DFT results

| formula | symmetry | case | method | remark | result | measured |
|---|---|---|---|---|---|---|
| Sr2(CN2)Cl2 | C2/m | Si on N's site | HSE06 | further charges may be stable | ε(1+/3+) − Ev 1.91 eV; Ec − ε(1+/3+) 3.56 eV; ε(0/1+) − Ev 2.23 eV; Ec − ε(0/1+) 3.23 eV; ε(1-/0) − Ev 3.15 eV; Ec − ε(1-/0) 2.31 eV | - |
| Cr2HgS4 | Fd-3m | - | PBE+U | - | E_f -0.64 eV atom⁻¹ | - |
| kesterite ZnCu2GeS4 | I-4 | with r2SCAN cell and atomic positions | PBE0 | - | calculated Eg (direct) 2.57 eV | band gap 2.11 eV (10 K, optical transmission) |
| anatase TiO2 | I41/amd | Y_Ti–V_O complex | HSE06 | - | M_tot (q = +2) 1 μB | - |
| NiRuSrO6 | P312 | - | LDA+U | - | near-Fermi-level density of states (DOS, window half-width ≈ 0.2 eV) 0.521 states/eV per atom; spin polarisation of the electronic states near the Fermi level 61.26 %; largest single-site spin moment (m_max) 1.043 μB | - |
| Sn6Te5Se | C2/m | - | B1WC | - | calculated direct gap Eg,dir 0.198 eV | - |
| C4H8CoO7 | P-1 | - | r²SCAN+U+rVV10 | - | distance between the nearest hydrogen and oxygen atoms 0.97 Å; distance between the nearest hydrogen and carbon atoms 1.08 Å; distance between the nearest carbon and oxygen atoms 1.26 Å; distance between the nearest cobalt and oxygen atoms 2.04 Å | - |
| C36 Co2Ti | P63/mmc | - | r²SCAN | - | N(EF) 0.93 per eV per atom | - |
| Au3Cu4Mn | Pmma | - | r²SCAN | - | mean atomic volume 14.3 Å^3/atom | - |
| V2O3(SeO3)2 | P21/c | interstitial O, in the growth that favours it most | r²SCAN+rVV10 with HSE06 band edges | - | formation energy (EF = Eg/2) 1.88 eV | - |
| LaLiS2 | P21/c | - | r²SCAN shifted to the HSE06 gap | - | refractive index at 589 nm at 31° to the c axis 2.47; refractive index along the b axis at 589 nm 2.50; refractive index at 589 nm for light polarized at 43° to a 2.51 | - |
| CuPd(110) on LiNbO3(11−20) (lithium niobate structure) | - | - | r²SCAN+rVV10 with HSE06 band edges | - | n-type SBH 1.07 eV | - |
| rock-salt VC | - | +3.38% shear, axes [110] and [001] | GFN1-xTB (tight binding) | - | lowest optical phonon frequency at Γ (imaginary shown as negative) 421.8 1/cm | - |
| AlAuPd2 | P4/mmm | Cd_Pd center, 1 of 16 replaced | r²SCAN+SOC | doubtful: it includes the strain energy of another functional's geometry | substitution energy 1.14 eV | - |
| Mn3Zn2LiO8 | C2/m | - | r²SCAN+U | - | valence band effective density of states Nv at 300 K 3.8e+19 cm^-3; VB1–VB2 splitting in the spin channel of the VBM 0.86 eV; energy separation between the spin-up and spin-down valence-band maxima 1.20 eV | - |
| LiTaCl6 | P-31m | - | r²SCAN+rVV10 | - | E_above_hull 37 meV per atom; E_coh 3.97 eV atom⁻¹; volumetric mass density 3.32 g/cm³; formation energy with SOC -1.742 eV atom⁻¹ | - |
| ordered InP0.5Sb0.5 | Pmc21 | - | PBEsol | - | lowest optical phonon frequency at Γ (imaginary shown as negative) 33.29 1/cm | - |
| zinc-blende Ge0.5Si0.5 | F-43m | Gd_Si center, under the most favorable growth conditions for the defect | r²SCAN with HSE06 band edges | - | defect formation energy of the -1 charge state for EF at the valence band edge 4.16 eV | - |
| Bi2TbO4Br | P4/mmm | absolute temperature 600 K | r²SCAN | - | third- to second-order force ratio F3/F2 in percent at classical thermal displacements 21; percentage share of four-phonon interactions in the scattering of heat-conducting phonons 17; percentage of κ_lat carried by phonon coherences 9 | - |
| GaRhTa | P63/mmc | spin-orbit: if heavy | the Boltzmann equation for a metal (on r²SCAN's electron-phonon coupling, with PBEsol's spin-orbit correction) | - | ρph(300 K) 26.55 uOhm cm; electrical resistivity due to phonon scattering at 300 K in the direction of highest conductivity (r²SCAN plus any spin-orbit coupling correction) 16.07 uOhm cm; r2SCAN electrical resistivity anisotropy ratio (max/min, including any SOC correction) 2.45; electronic mean free path ℓ at T = 300 K from r²SCAN, with any spin–orbit coupling correction included 4.5 nm; electron Drude lifetime τD at T = 300 K from r2SCAN, with spin–orbit correction if any 6.4 fs; 300 K resistivity of 8-nm-wide square nanowires from r2SCAN, corrected for spin-orbit interaction where applicable 18.9 uOhm cm | - |
| C4H10Co2Cs2O12P4 | P21/c | - | HSE06 | - | calculated band gap 5.32 eV | - |
| SbAs3Te6 | P21/m | - | HSE06 | - | calculated band gap 0.67 eV | - |
| SrBaGeO4 | P212121 | - | r²SCAN | - | stiffness coefficient c11 142 GPa; stiffness coefficient c12 39.8 GPa; stiffness coefficient c13 47.4 GPa; stiffness coefficient c22 152 GPa; stiffness coefficient c23 49.1 GPa; stiffness coefficient c33 148 GPa | - |
| Mg2Na14S9 | P-3 | - | r²SCAN shifted to the HSE06 gap | - | energy at which direct absorption first reaches 1 per micrometre 3.66 eV; calculated blueshift of the absorption onset from the bandgap 0.07 eV; energy at which direct absorption first reaches 10 per micrometre 4.41 eV; optical absorption coefficient for vertical transitions at a wavelength of 589 nm 0.00 per μm; ideal solar cell efficiency for a 0.5 μm thick absorber with direct absorption only 0.7 % | - |